Simulation summary

With r²SCAN, we obtain for Ag on ZnSe(001) a specific interfacial energy of 0.756 J m⁻².
Calculations on B2 C3 Th2 [Pnnm] with r²SCAN yield an absorptive part of the interband relative permittivity at 0.5 eV of 30, an absorptive part of the interband relative permittivity at 0.75 eV of 30, an absorptive part of the interband relative permittivity at 1 eV of 10, an absorptive part of the interband relative permittivity at 1.25 eV of 7.0, an absorptive part of the interband relative permittivity at 1.5 eV of 8.4 and an absorptive part of the interband relative permittivity at 2 eV of 10.
Calculations on Ca1 Sb2 Zn2 [P-3m1] with HSEsol yield a calculated electronic band gap of 0.44 eV. Experiment gives it a band gap of 0.26 eV (polycrystal, thermal gap from the Seebeck maximum).
Calculations on Au3 Te4 V1 [P-43m] with GGA-PBEsol yield a min. optical phonon freq. at Γ (imag. as negative) of 35.13 cm^-1 and a birefringence (n$_e$ − n$_o$) of 0.000.
Calculations on Au1 Bi1 Pd4 [C2/m] with r²SCAN yield an unscreened Drude ħω_p of 4.91 eV, a minimum Drude plasma frequency over polarization directions of 4.15 eV, a plasmonic quality factor −ε$_1$/ε$_2$ at 633 nm of 0.35, an absorptance averaged over the solar spectrum in the opaque limit of 36 %, a fraction of daylight transmitted by a 10-nm-thick film of 24 % and a hyperbolic bandwidth of 0.00 eV.
With r²SCAN, we obtain for MgHf6Zr [Amm2] a maximum ρλ over the transport axes of 32.6 ×10⁻¹⁶ Ω m².
With r2SCAN+rVV10, we obtain for non-crystalline Al$_{0.58}$Hf$_{0.42}$O$_{1.71}$ (remark: a learned potential made the glass) a volumetric mass density of 6.390 g/cm^3, a Young's modulus of 170.347 GPa, an avg. CN of cations of 5.423, an avg. bond length of 1.959 Å and a per-atom formation energy of -3.453 eV per atom.
With MACE-MPA-0 (machine-learned potential), we obtain for Ca3 Se1 Te2 [P-3m1] a min. optical phonon freq. at Γ (imag. as negative) of 67.29 cm^-1.
Calculations on quaternary Heusler CrFeCoGe ((001) plane strained biaxially by +1.6%) with DFT-LDA yield a N(E) within ~0.2 eV of E$_F$ of 0.793 states/eV per atom, a mean Fermi velocity ⟨v$_F$⟩ of 1.316 10⁵ m/s, a spin polarisation in the vicinity of the Fermi level of 95.89 %, a largest atomic spin magnetic moment of 1.579 μ_B, a MCA energy (positive for easy-axis anisotropy) of -0.036 meV/atom and a MAE density (easy axis if positive) of -0.521 MJ/m³.
Calculations on I12 Ni1 Tb7 [R-3] with r2SCAN+rVV10 shifted to the HSE06 gap yield a long-wavelength refractive index of 3.26, an electronic dielectric constant of 10.6, a RI at 589 nm of 2.25, a Δn (long-wavelength limit) of 0.638, an optical anisotropy Δn (589 nm) of 0.231 and an E$_{onset}$ (direct absorption, α = 1/μm) of 0.52 eV.
Calculations on Ag2 Al1 Au2 [Cmc2$_1$] with r²SCAN yield an E$_{form}$ of -0.14 eV per atom.
With r2SCAN+rVV10, we obtain for the (2 1 1) Ag1 Sc2 Si2 surface [P4/mbm] a surface energy per unit area of 1.57 J m⁻².
With r²SCAN, we obtain for Mn1 Pt1 Ti2 [P4/mmm] an electrical resistivity along the a axis at 300 K of 22 μΩ·cm and a resistivity parallel to c at 300 K of 38 μΩ·cm.
Calculations on Cs2OsOCl5 [I4mm] with r2SCAN+rVV10 yield a spacing between the uppermost valence band and the next one of like spin of 0.00 eV.
With r2SCAN+U, we obtain for SrFe12O19 [P63/mmc] (remark: without LO-TO splitting) a maximum zone-center phonon frequency (no LO-TO splitting) of 730 cm^-1. When SrFe12O19 (hexagonal M-type hexaferrite, P63/mmc) is measured, the highest zone-centre phonon is 734 cm⁻¹ (film, 300 K, Raman).
With GGA-PBEsol, we obtain for Co2 Ni2 Ru1 [C2/m] an E$_{form}$ of 0.10 eV per atom.
Calculations on Na3 Sc3 Se8 Sn1 [R-3m] with r2SCAN+rVV10 yield an E$_{form}$ of -1.55 eV per atom.
With r²SCAN, we obtain for Ir6 Mn1 V1 [P4/mmm] a logarithmic volume derivative of the magnetic moment of 1.17 and a bulk modulus B of 314 GPa.
Calculations on Au1 Pa1 Te3 Tl1 [P2$_1$/m] with r2SCAN+rVV10 yield an electron effective mass m$_e$* along the b direction of 4.6 m_e, an electron effective mass along a direction 3° from [100] of 5.8 m_e and an effective electron mass at 3° to the ab-plane normal of 15 m_e.
With r²SCAN, we obtain for ordered CdS$_{0.75}$Te$_{0.25}$ [P3m1] an E$_{form}$ of -0.72 eV per atom.
With HSE, we obtain for a random mixed crystal of HgSe$_{1-x}$Te$_x$ (x = 0.262) [P3$_2$21] a calculated electronic band gap of 1.24 eV.
With r²SCAN, we obtain for B1 Si2 Ta3 Zr3 [P-62m] a K$_0$ of 176 GPa.
With vdW-DF2, we obtain for As3 Ga1 P2 Sb4 [R3m] (remark: doubtful: it includes the strain energy of another functional's geometry) an E$_{form}$ of 0.16 eV per atom.
Calculations on Ni2 Rh1 Sb1 [P4/mmm] with HSE yield a calculated electronic band gap of 0.00 eV.